crystal & symmetry & system & method & remark & result & experimental value \\
\hline
CuNiSn4 & R-3m & - & LDA & doubtful: it includes the strain energy of another functional's geometry & E_form -0.11 eV/atom & - \\
BaWO4(112)/SrH2(100) & - & - & r²SCAN+rVV10 & - & ideal work of separation (W_sep) 0.94 J m⁻²; smallest cross-interface atomic separation 2.00 angstrom; interface dipole potential step ΔV -0.52 eV & - \\
CaAuGa & P-6m2 & - & r2SCAN & - & unscreened free-carrier plasma energy ħω_p 5.82 eV; energy of the lowest plasmon mode 3.81 eV; width of the transparent window on the high-energy side of the plasmon 0.00 eV; −Re(ε)/Im(ε) at a wavelength of 633 nm 0.81; percentage of solar radiation absorbed by an opaque slab 32 % & - \\
Hg0.0625Mg0.9375Te/In0.8125Al0.1875Sb on CdS0.1875Te0.8125(110) & - & - & HSE06 + spin-orbit coupling & - & valence band offset of Hg0.0625Mg0.9375Te with respect to In0.8125Al0.1875Sb -1.350 eV; theoretical bandgap of Hg0.0625Mg0.9375Te 2.752 eV; theoretical bandgap of In0.8125Al0.1875Sb 0.454 eV & - \\
LiCaLaWO6 & P2_1 & - & a hybrid's calculation of manganese's light (HSE06 ΔSCF on r²SCAN+U's structure, scaled to measurement) & - & photon energy of Mn(II) emission 2.01 eV & - \\
BaSrMn2O6 & P6_3/mmc & (10-10) surface plane & r²SCAN+U & may be polar & surface energy per unit area 1.19 J m⁻² & - \\
SrCd2Sb2 & P-3m1 & holes in the valence band & HSE06 + spin-orbit coupling & - & peak τ-scaled power factor σS²/τ at room temperature under the constraint abs(S) ≥ 100 μV K⁻¹ 4.6 ×10¹⁰ W/(m K² s) & - \\
α-quartz SiO2 & P3221 & vacancy of O next to a vacancy of Si & HSE06 & - & association energy for Fermi energy at mid-gap (energy cost of separating the pair) 5.05 eV; association energy for neutral pair from neutral constituents (energy cost of separating the pair) 4.97 eV & - \\
rhombohedral tungsten disulfide & - & - & r²SCAN+D3(BJ) & - & volume 18.0 Å³ per atom & volume = 17.74 Å³/atom (diffraction) \\
ordered Ga0.25Al0.75N & Pm & Ga vacancy defect & HSE06 & - & (3+/0) CTL above the VBM 1.00 eV; (3+/0) CTL below the CBM 3.93 eV; (0/-) CTL above the VBM 2.00 eV; (0/-) CTL below the CBM 2.93 eV; (-/2-) CTL above the VBM 2.38 eV; (-/2-) CTL below the CBM 2.55 eV & - \\
VNi2Al & P4/mmm & (110) surface plane, 9.3 Å thick film & r2SCAN & doubtful: the cells may be in different spin or electronic states, so their differences needn't come from the stated change & workfunction 4.58 eV & - \\
SiAsS & P-1 & two-dimensional crystal, 1-layer-thick film & rev-vdW-DF2 & - & energy of cleavage 0.29 J m⁻² & - \\
Ba3Ag4Ge2 & C2/m & - & r2SCAN & metallic, and in good metals electrons carry most of the heat & Pugh's ratio B/G 2.64; speed of longitudinal sound waves 3.19 km s⁻¹; speed of sound (transverse waves) 1.60 km s⁻¹; mean acoustic wave velocity 1.79 km s⁻¹; θ_D 173 K; minimum phonon thermal conductivity 0.37 W m⁻¹ K⁻¹ & - \\
non-crystalline Hf0.71Ti0.14Al0.09Zr0.06O1.96 & - & - & r²SCAN+rVV10 & a learned potential made the glass & mean Born effective charge of aluminum 3.13 e; mean Born effective charge of hafnium 5.02 e; mean Born effective charge of oxygen -2.45 e; mean Born effective charge of titanium 4.72 e; mean Born effective charge of zirconium 5.03 e & - \\
RbCeTeSe & R3m & - & r²SCAN+rVV10 & - & average QTAIM atomic volume of Rb 29.6 Å3; average QTAIM atomic volume of Ce 22.5 Å3; average QTAIM atomic volume of Te 50.3 Å3; average QTAIM atomic volume of Se 42.2 Å3 & - \\
YFe2GeSi & I4mm & - & r2SCAN & - & ε″ (interband, 3 eV) 11; ε″ (interband, 5 eV) 8.3 & - \\
ScTi2Zn3 & P4/mmm & - & r2SCAN & - & ħω_p 2.71 eV; root-mean-square Fermi velocity 3.30 ×10⁵ m/s; ρ·λ 23.3 ×10⁻¹⁶ Ω m² & - \\
RbSbS2 & P-1 & Cr at the Sb position, 2i site at (0.28, 0.99, 0.59), under the growth conditions most favorable for the defect & r²SCAN+rVV10 with HSE06 band edges & further charges may be stable & midgap formation energy 1.16 eV & - \\
C12H7Cl3 (trichlorobiphenyl) & P-1 & - & r²SCAN+rVV10 shifted to the HSE06 gap & - & refractive index at 589 nm for light polarized at 12° to a 1.64; refractive index (589 nm, nearly ⊥ ab plane) 1.98; 589 nm refractive index along an indicatrix axis inclined at 21° to b 2.16 & - \\
Pb3Br5Cl & C2/m & - & r²SCAN+rVV10 & - & energy above the convex hull 69 meV atom⁻¹; atomisation energy per atom 3.06 eV/atom; crystal density 5.33 g/cm^3; formation energy with SOC -0.963 eV/atom & - \\
CaTiBr5 & C2/c & - & SevenNet-0 (machine-learned potential) & - & volume 33.3 Å³ per atom & - \\
LaMg2Ir & Cmcm & - & r2SCAN & - & electron occupation of the 5d subshell per lanthanum atom 2.6; occupied La 5d band center relative to the Fermi level -2.17 eV; electron occupation of the 4f subshell per lanthanum atom 0.2; occupied La 4f band center relative to the Fermi level -1.60 eV; electron occupation of the 5d subshell per iridium atom 8.5; occupied Ir 5d band center relative to the Fermi level -2.33 eV & - \\
CaNiGa4 & Cmcm & - & r2SCAN & - & width of the photon-energy range with hyperbolic dispersion 0.00 eV; mean interband ε″ (800–2500 nm) 46 & - \\
film of Pt(111) on Ga2O3(100) (β-gallia type) & - & - & r²SCAN+rVV10 & this method failed a lab check: a work of adhesion's change between two substrates & separation work 0.830 J m⁻²; interfacial work of adhesion (bounded above by 2γ of the metal) 0.834 J m⁻²; contact angle 127 ° & - \\